griceite (lithium fluoride); HSE06; computed energy gap: 11.8 eV [lab value: optical gap = 12.6 eV (lowest exciton)]
Xe in Pm-3n; LDA; computed energy gap: 5.4 eV [lab value: Xe (Fm-3m): band gap = 9.29 eV]
ScFe2CP in Cmcm, no. 63; PBEsol; computed energy gap: 0.0 eV
Sc2At3 in C2/m; r²SCAN+rVV10; computed energy gap: 0.5 eV
NbMoS3Se in Cm, no. 8, nanosheet, 2 layers; r²SCAN+D3(BJ); computed energy gap: 0.0 eV
CuNbO3 in P-1, no. 2; HSE06; computed energy gap: 2.3 eV [lab value: CuNbO3 (phase not stated): band gap = 2.0 eV (approximate)]
AgGa2S4 in P-42m; r²SCAN; computed energy gap: 0.0 eV
BaPd12Si6 in R-3m, no. 166; r²SCAN; computed energy gap: 0.0 eV